Computed values

crystal	space group	case	observed	theory	remark	result
Zn4Te3Se	P-43m	-	-	DFT-PBEsol	-	directionally averaged linear coefficient of thermal expansion (CTE) at 300 K 8.182 ×10⁻⁶ K⁻¹; mode-averaged Grüneisen parameter at T = 300 K 0.876; constant-pressure heat capacity at 300 K 192.88 J/(mol K); 298.15 K entropy 319.04 J/(mol K); birefringence Δn (ne − no) 0.000
CdTe	-	-	linear thermal expansion coefficient 4.9 10⁻⁶/K (zincblende, average), Grüneisen parameter -0.85 (zincblende, low-temperature limit, from thermal expansion), heat capacity 50 J/(mol K) (298 K, calorimetry), standard entropy 100 J/(mol K) (single crystal, 298 K)	DFT-PBEsol	-	directionally averaged linear coefficient of thermal expansion (CTE) at 300 K 5.446 ×10⁻⁶ K⁻¹; mode-averaged Grüneisen parameter at T = 300 K 0.576; constant-pressure heat capacity at 300 K 48.84 J/(mol K); 298.15 K entropy 94.88 J/(mol K)
cubic ordered HgSe₀.₂₅S₀.₇₅	P-43m, #215	-	-	DFT-PBEsol	-	directionally averaged linear coefficient of thermal expansion (CTE) at 300 K 2.667 ×10⁻⁶ K⁻¹; mode-averaged Grüneisen parameter at T = 300 K 0.310; constant-pressure heat capacity at 300 K 47.44 J/(mol K); 298.15 K entropy 90.78 J/(mol K)
Li2Zn2AsP	P-4m2	-	-	DFT-PBEsol	-	directionally averaged linear coefficient of thermal expansion (CTE) at 300 K 15.68 ×10⁻⁶ K⁻¹; mode-averaged Grüneisen parameter at T = 300 K 1.342; constant-pressure heat capacity at 300 K 135.54 J/(mol K); 298.15 K entropy 162.66 J/(mol K)
cubic ordered InSb₀.₇₅As₀.₂₅	P-43m, #215	-	-	DFT-PBEsol	-	directionally averaged linear coefficient of thermal expansion (CTE) at 300 K 5.352 ×10⁻⁶ K⁻¹; mode-averaged Grüneisen parameter at T = 300 K 0.599; constant-pressure heat capacity at 300 K 48.34 J/(mol K); 298.15 K entropy 86.50 J/(mol K)
NaCl-type RbI	-	-	linear thermal expansion coefficient 39.2 10⁻⁶/K (283 K), Grüneisen parameter 1.41 (298.15 K, thermodynamic), heat capacity 53.18 J/(mol K) (298 K), standard entropy 118 J/(mol K) (cubic, 298 K)	PET-OMAD-S (machine-learned potential)	-	directionally averaged linear coefficient of thermal expansion (CTE) at 300 K 43.65 ×10⁻⁶ K⁻¹; mode-averaged Grüneisen parameter at T = 300 K 1.664; constant-pressure heat capacity at 300 K 52.82 J/(mol K); 298.15 K entropy 120.52 J/(mol K)
rock-salt SrS	-	at 4 GPa	SrS (Fm-3m) at ambient pressure: heat capacity 48.7 J/(mol K) (298 K), standard entropy 16.3 cal/(mol K) (298.15 K, low-temperature calorimetry); SrS (rock salt, Fm-3m) at ambient pressure: linear thermal expansion coefficient 14 10⁻⁶/K (298 K)	DFT-PBE	-	directionally averaged linear coefficient of thermal expansion (CTE) at 300 K 10.24 ×10⁻⁶ K⁻¹; mode-averaged Grüneisen parameter at T = 300 K 1.330; constant-pressure heat capacity at 300 K 47.50 J/(mol K); 298.15 K entropy 65.22 J/(mol K)
tetragonal In	I4/mmm, #139	at 4 GPa	In (A6, I4/mmm) at ambient pressure: heat capacity 26.7 J/(mol K); In (I4/mmm) at ambient pressure: Grüneisen parameter 2.48 (295 K, thermodynamic), standard entropy 57.8 J/(mol K) (298.15 K, evaluated compilation); In (face-centred tetragonal, I4/mmm) at ambient pressure: linear thermal expansion coefficient 33 10⁻⁶/K (293 to 373 K)	PET-OMAD-S (machine-learned potential)	doubtful: it relaxed to a cell whose proportions differ from the given one's by over 8%	directionally averaged linear coefficient of thermal expansion (CTE) at 300 K 19.95 ×10⁻⁶ K⁻¹; mode-averaged Grüneisen parameter at T = 300 K 2.073; constant-pressure heat capacity at 300 K 25.53 J/(mol K); 298.15 K entropy 51.97 J/(mol K)